Computed values

| compound | symmetry | case | functional | remark | result | experiment |
|---|---|---|---|---|---|---|
| SrVO(PO$_{4}$) | C2/c | - | HSE06 hybrid DFT | - | magnitude of the largest V magnetic moment within atomic spheres 1.47 μ_B | - |
| Mg$_{2}$ZnTe$_{3}$ | Cc | - | derived from AMSET without the carriers' screening of phonons (r2SCAN's bands fitted to HSE06's, with spin-orbit coupling), and from the phonons' Boltzmann equation (r2SCAN+rVV10) | - | p-type zT_max at 600 K with κ$_{lat}$ extrapolated from 300 K 0.126 | - |
| MoTe$_{2}$/HfSe$_{2}$ heterobilayer | - | - | r2SCAN+rVV10 | - | binding energy between the layers 15.7 meV/Å^2; vertical distance between the layers 3.65 Å; interface dipole (ID) -0.125 eV | - |
| CaNi$_{4}$SiP$_{2}$ | P4/mmm | - | AM05 | - | enthalpy of formation -0.75 eV/atom | - |
| MoO2F | Cm | - | HSE06 hybrid DFT | - | computed energy band gap 0.00 eV | - |
| CsBr(110) with a LiBr(110) overlayer, fit 2 | - | - | r2SCAN+rVV10 | - | interfacial work of separation 0.246 J/m²; minimum interfacial distance 2.57 Å; dipole-induced potential shift at the interface 0.519 eV | - |
| K$_{2}$O(110) with a Hf$_{3}$AlN(010) overlayer | - | - | r2SCAN+rVV10 | - | minimum interfacial distance 2.07 Å; dipole-induced potential shift at the interface 3.98 eV | - |
| PtO$_{2}$(110) with a Ba$_{2}$Nb$_{5}$O$_{9}$(001) overlayer | - | - | r2SCAN+rVV10 | this method failed a lab check: work of separation | interfacial work of separation 3.03 J/m² | - |
| cubic antiperovskite MgNi$_{3}$C | - | neutral Mg vacancy defect, Mg-rich | r2SCAN meta-GGA | - | unrelaxed formation energy E$_{f}$ 2.51 eV | - |
| Cu$_{2}$VS$_{2}$ | P2/m | - | r2SCAN+rVV10 | - | ρ$_{calc}$ 4.92 g/cm³; formation energy with respect to competing phases 355 meV/atom; energy of cohesion 4.26 eV/atom; Fermi-level density of states 0.26 per eV per atom | - |
| MoPt$_{5}$Si | P4/mmm | (112) face | r2SCAN meta-GGA | - | work function Φ 5.29 eV | - |
| ScTi$_{2}$B$_{6}$ | R$\bar{3}$m | - | r2SCAN meta-GGA | - | atomic volume 9.0 Å³ per atom | - |
| K$_{3}$LiCe$_{2}$S$_{6}$ | C2/m | - | r2SCAN+rVV10 | - | distance between the nearest cerium and sulfur atoms 2.73 Å; distance between the nearest lithium and sulfur atoms 2.82 Å; distance between the nearest potassium and sulfur atoms 3.13 Å | - |
| CsGa$_{3}$S$_{5}$ | P2$_{1}$/c | - | r2SCAN+rVV10 | - | cesium phonon band centre 53 cm⁻¹; gallium phonon band centre 184 cm⁻¹; sulfur phonon band centre 252 cm⁻¹ | - |
| BaMg2O3 | Immm | - | r2SCAN meta-GGA | - | magnitude of the Mg quadrupole coupling constant 1.16 MHz; highest ν$_{NQR}$(Mg) 0.338 MHz | - |
| C$_{9}$H$_{11}$ClFNPd | P$\bar{1}$ | - | HSE06 hybrid DFT | - | computed minimum direct band gap 4.23 eV; computed band gap with SOC 4.14 eV | - |
| Cs$_{4}$KLiFe$_{2}$F$_{12}$ | R$\bar{3}$m | neutral Cs vacancy defect, site 6c at 0 0 0.29, Cs-rich | r2SCAN+U | - | ΔM$_{net}$ 1 μ_B | - |
| Zr3Al2 | P4/mbm | - | r2SCAN meta-GGA | - | resistivity–mean free path product along the worst axis 20.5 ×10⁻¹⁶ Ω m² | - |
| TaMn$_{2}$Fe$_{6}$ | R$\bar{3}$ | (5$\bar{1}$$\bar{4}$3) face | r2SCAN meta-GGA | - | work function Φ 4.00 eV | - |
| Ce$_{2}$Co$_{3}$Ge$_{5}$ | Ibam | - | r2SCAN meta-GGA | - | mean Bader basin volume V$_{Bader}$ of Ce 19.3 Å3; mean Bader basin volume V$_{Bader}$ of Co 13.9 Å3; mean Bader basin volume V$_{Bader}$ of Ge 17.4 Å3 | - |
| Ti$_{2}$SnSi$_{3}$C$_{6}$ | P1 | - | DFT (PBEsol) | - | enthalpy of formation 0.42 eV/atom | - |
| C$_{11}$H$_{13}$NO | P2$_{1}$ | - | r2SCAN+rVV10 shifted to the HSE06 gap | - | direct-transition absorption onset at α = 1 × 10⁴ cm⁻¹ 4.93 eV; computed absorption onset relative to the band gap 0.20 eV; direct-transition absorption onset at α = 10 × 10⁴ cm⁻¹ 5.08 eV; direct-transition absorption coefficient α(589 nm) 0.00 per μm; ideal solar cell efficiency η (thickness L = 0.5 μm, direct absorption) 0.0 % | - |
| α-potassium nitrate | Pnma | - | r2SCANh | - | enthalpy of formation -1.04 eV/atom | formation enthalpy -494.5 kJ/mol (298.15 K, National Bureau of Standards evaluation of thermochemical measurements) |
| Zr$_{3}$Ni$_{3}$As$_{4}$ | I$\bar{4}$3d | - | r2SCAN meta-GGA | - | shear modulus μ 75.1 GPa; modulus of elasticity 193 GPa; Poisson's ratio σ 0.28; ρ$_{calc}$ 7.74 g/cm³; bulk modulus B 150 GPa; universal elastic anisotropy (A$_{U}$) 0.03 | - |
| Rb$_{2}$KGeBr$_{5}$ | Cmc2$_{1}$ | - | r2SCAN+rVV10 | - | atomic volume 34.0 Å³ per atom | - |
| Pb$_{2}$Bi$_{2}$O$_{4}$Te | I4/mmm | (001) face | r2SCAN+rVV10 | - | E$_{vac}$ − E$_{VBM}$ 2.95 eV | - |
| ZrNbSe$_{3}$Te | Pm | -1.5% biaxial strain in the (001) plane | MS-PBEl | - | computed energy band gap 0.00 eV | - |
| NiAlCu2 | I-4m2 | - | r2SCAN meta-GGA | - | ρ$_{calc}$ 7.588 g/cm³; mean distance to the closest neighbouring atom 2.526 Å; lattice constant a 3.651 Å; unit-cell edge length c 6.985 Å; average of the 12 shortest interatomic distances from the Al site 2.545 Å | - |
| Sr$_{2}$PtH$_{4}$ | I4/mmm | - | B3PW91 | - | computed energy band gap 1.91 eV | - |
| HfPdNiGa | F$\bar{4}$3m | - | WC | doubtful: it includes the strain energy of another functional's geometry | enthalpy of formation -0.63 eV/atom | - |
| orthorhombic bismuth(III) selenide | - | - | r2SCAN+rVV10 | - | rate of change of the top mode's frequency with pressure 0.0 cm-1/GPa; Grüneisen parameter γ$_{i}$ of the highest-wavenumber mode 0.00; minimum mode Grüneisen parameter for frequencies at or above 50 cm-1 -0.9; modulus of volume elasticity 28 GPa | Bi2Se3 (rhombohedral tetradymite, R-3m): bulk modulus 53 GPa (300 K, high-pressure powder XRD) |
| Na$_{2}$OsF$_{7}$ | Fd$\bar{3}$m | - | r2SCAN+rVV10 | - | enthalpy of formation -2.46 eV/atom | - |